DFT results

CsCl-type CdAg by r²SCAN => atomic volume 18.7 Å³ per atom; vs lab value: volume 18.46 Å³/atom (diffraction)
Rb3NiO2(O2)2 (space group C2) by r2SCAN+U => atomic volume 23.2 Å³ per atom
SrPtN (space group P42/mmc) by rev-vdW-DF2 => atomic volume 18.7 Å³ per atom
LaRhS3 (space group Pnma) by GGA-PBE => atomic volume 20.1 Å³ per atom
Nb9Se (space group C2/m) by r2SCAN+rVV10 => atomic volume 17.8 Å³ per atom
CsSnCl3 (space group Pnma) by r2SCAN+rVV10 => atomic volume 31.2 Å³ per atom; vs lab value: CsSnCl3 (Pm-3m): volume 33.35 Å³/atom (diffraction)
antifluorite Li2Se, -1% biaxial strain in the (111) plane by GGA-PBEsol => atomic volume 17.3 Å³ per atom; vs lab value: unstrained Li2Se (Fm-3m): volume 18.05 Å³/atom (diffraction)
LaYTe3 (space group Fddd) by r2SCAN+rVV10 => atomic volume 37.3 Å³ per atom
GaSeCl (space group Pca21) by HSE06+D3 => atomic volume 25.1 Å³ per atom
TiTaCu2 (space group Pmmm) by GGA-PBE => atomic volume 14.7 Å³ per atom
B1 TiC, -1.5% uniaxial strain along [111] by r²SCAN => atomic volume 10.0 Å³ per atom; vs lab value: unstrained TiC (Fm-3m): volume 10.13 Å³/atom (diffraction)
hexagonal close-packed Pt by LDA => atomic volume 14.8 Å³ per atom; vs lab value: Pt (Fm-3m): volume 15.08 Å³/atom (diffraction)